Computed values

Within r2SCAN+rVV10, B2S2O9 (C2) (at 600 kelvin) is found to have a lattice thermal conductivity of 5.7 W/(m K), an isotopically pure lattice thermal conductivity of 5.7 W/(m K), a lattice thermal conductivity in 100 nm grains of 5.0 W/(m K), a lattice thermal diffusivity of 1.8 mm²/s, an isochoric heat capacity of 3.18 MJ/(m³ K) and a heat capacity weighted anharmonic linewidth percent of frequency of 2.1.
Im-3m Fe(100) on I4/mmm Ba3In2O6(001) was studied in r2SCAN+rVV10, where its shortest distance across equals 1.90 Å and its interface dipole equals 1.19 eV.
Within r2SCAN, Mg2AlAsN4 (P1) is found to have a hole self-trapping energy of 0.383 eV and a depth of the self-trapped hole's level of 0.99 eV.
Within r2SCAN, sodium borohydride (P4_2/nmc) is found to have a vibrational free energy (50 K) of 183 meV/atom, a vibrational free energy (100 K) of 182 meV/atom, a vibrational free energy (200 K) of 175 meV/atom, a vibrational free energy (298 K) of 163 meV/atom, a vibrational free energy (600 K) of 103 meV/atom and a vibrational free energy (1000 K) of -15 meV/atom.
Within r2SCAN, Cr2As (P4/nmm) is found to have a colour CIELAB (L*) of 72, a colour CIELAB (a*) of -3, a colour CIELAB (b*) of 1 and a colour CIELAB (C*) of 4.
Within HSE06, CaYAgSe3 (P21/m) is found to have a theoretical least direct gap of 1.62 eV and a theoretical band gap with spin-orbit coupling of 1.57 eV.
a C49 titanium disilicide(110) slab (d_slab = 17.0 Å) was studied in HSE12s, where its theoretical band gap equals 0.00 eV. Measurements on bulk TiSi2 (C49, Cmcm) find a band gap of 0 eV (metallic, no gap).
CASN (P2_1) (at 600 kelvin) was studied in r2SCAN, where its lattice thermal conductivity within one 100 nm grain (a) equals 5.2 W/(m K), its lattice thermal conductivity within one 100 nm grain (b) equals 6.7 W/(m K) and its lattice thermal conductivity within one 100 nm grain (c) equals 5.9 W/(m K).
Within r2SCAN with HSE06 band edges, the La_W defect in low-temperature La2WO6 (Wyckoff position 4a (0.04, 0.38, 0.13)) (remark: further charges may be stable) is found to have a unpaired electrons (charge +3) of 0.00, a unpaired electrons (charge +2) of 1, a unpaired electrons (charge +1) of 0.00, a unpaired electrons (charge -1) of 0.00 and a unpaired electrons (charge -3) of 0.00.
BaBi8O (P-3m1) was studied in r2SCAN, where its density equals 8.65 g/cm³, its energy above competing phases equals 35 meV/atom, its cohesive energy equals 2.83 eV/atom and its states at Fermi level equals 0.126 per eV per atom.
Ge3SeS2 (P2_1/m) was studied in r2SCAN and r2SCAN+rVV10, where its static dielectric constant equals 24.8.
Within r2SCAN with HSE06 band edges, the Tb_Ba defect in celsian-type BaAl2Ge2O8 (at the allowed chemical potentials that minimize its formation energy) is found to have a formation energy with Fermi level at valence band top (charge -1) of 7.27 eV.
ZnGa2Te2Se2 (C2) was studied in r2SCAN+rVV10 and r2SCAN, where its largest shear thickness coupling k2 equals 0.5 %, its largest clamped film e31f equals 0.10 C/m² and its largest harvesting figure equals 0.09 GPa.
CuAlCl5 (C2/c) was studied in r2SCAN+rVV10, where its electron mass (at 8° from the normal to the bc plane) equals 1.3 m_e and its electron mass (at 8° from c) equals 3.1 m_e.
Y4Te2SeS4 (C2/m) (at 600 kelvin) was studied in r2SCAN+rVV10, where its frequency below which heat is carried (50%) equals 47 cm-1 and its frequency below which heat is carried (90%) equals 244 cm-1.
Within r2SCAN + SOC, ordered CdSe0.5S0.5 (P3m1) is found to have a undoped conductivity over relaxation time (600 K) of 4.7e-05 ×10¹⁸ per Ω m s and a undoped conductivity over relaxation time (900 K) of 0.0038 ×10¹⁸ per Ω m s.
Within r2SCAN+rVV10, C13H13N5O6 (P-1) is found to have a mean Bader basin volume (C) of 9.5 Å³, a mean Bader basin volume (H) of 5.0 Å³, a mean Bader basin volume (O) of 16.3 Å³ and a mean Bader basin volume (N) of 10.4 Å³.
Within r2SCAN, Ba2ZnSn3 (Fmmm) is found to have an interband ε2 (3 eV) of 12 and an interband ε2 (5 eV) of 6.3.
LuZnF5 (C2/c) was studied in HSE06+BSE (remark: doubtful), where its binding energy of the lowest direct exciton equals 2.753 eV, its energy of the lowest bright exciton equals 5.256 eV and its refractive index at 589 nm with excitons equals 1.512.
Within r2SCAN, Sr2GaSnS5 (Cmc2_1) is found to have a bulk modulus of 47 GPa.
Within r2SCAN, V5Cr4Al (P4/mmm) is found to have a magnetic moment of 0.00 μB per atom.
Na4ReN3 (Cc) was studied in r2SCAN, where its magnetic moment equals 0.00 μB per atom.
melt-quenched amorphous SiOxNy (N/(N+O) = 0.42) was studied in r2SCAN+rVV10 (remark: a learned potential made the glass; the cells have voids), where its density equals 2.54 g/cm³.
BaV2Cl6 (P-31m) was studied in r2SCAN+U+rVV10, where its mean Bader charge (Ba) equals 1.65 e, its mean Bader charge (V) equals 1.45 e and its mean Bader charge (Cl) equals -0.76 e.
Within r2SCAN, Sc5AsBi4 (Immm) is found to have a formation energy of -0.98 eV per atom.
Within r2SCAN+rVV10, In2BiTe (R-3m) is found to have a quadrupole coupling size (Bi) of 69.2 MHz, a highest NQR line (Bi) of 11.5 MHz, a field gradient Vzz (Te) of -1.76 ×10²¹ V/m² and a field gradient's asymmetry (Te) of 0.00.
Within a dielectric-dependent hybrid + SOC, the interface of PbZr0.75Sn0.25O3 with LaIn0.25Lu0.75O3 grown on PbZr0.75Sn0.25O3(001) is found to have a hole barrier from the first layer into the second of 0.350 eV, a theoretical first layer's gap of 3.600 eV and a theoretical second layer's gap of 6.040 eV.
Within r2SCAN + SOC, Ga4BiAs3 (Amm2) (remark: The undoped crystal's own electrons and holes change the coefficient by 10 μV/K or more up to 10¹⁹ per cm³ at 300 K, up to 10²⁰ at 600 K and up to 10²⁰ at 900 K, and the second set's often at heavier doping and lower temperature too. Those values, of which some even have their sign reversed, hang on the overlap, and on giving electrons and holes the same relaxation time. r2SCAN can close a real gap. HSE06 gives these bands a gap of 0.04 eV) is found to have a undoped Seebeck coefficient with scattering by density of states (300 K) of -42 μV/K, a undoped Seebeck coefficient with scattering by density of states (600 K) of -35 μV/K and a undoped Seebeck coefficient with scattering by density of states (900 K) of -39 μV/K.
SrPtCu4 (P-6m2) was studied in r2SCAN, where its shear modulus equals 43.0 GPa, its Young's modulus equals 114 GPa, its Poisson ratio equals 0.33, its density equals 9.15 g/cm³, its hydrostatic bulk modulus equals 108 GPa and its universal anisotropy index equals 0.21.
Within HSE06 + SOC, electrons as charge carriers in cadmium selenide (P6_3mc) is found to have a Seebeck coefficient at 900 K (doping 1e+18 per cm³) of -365 μV/K, a Seebeck coefficient at 900 K (doping 1e+19 per cm³) of -181 μV/K and a Seebeck coefficient at 900 K (doping 1e+20 per cm³) of -64 μV/K.
chalcopyrite magnesium silicon phosphide was studied in r2SCAN, where its volume equals 20.9 Å³ per atom. Experiment gives it a volume of 20.65 Å³/atom (diffraction).
Within r2SCAN+U, MgMnV2O6 (Cm) is found to have an electron mass (along b) of 9.7 m_e and an electron mass (at 16° from [101]) of 41 m_e.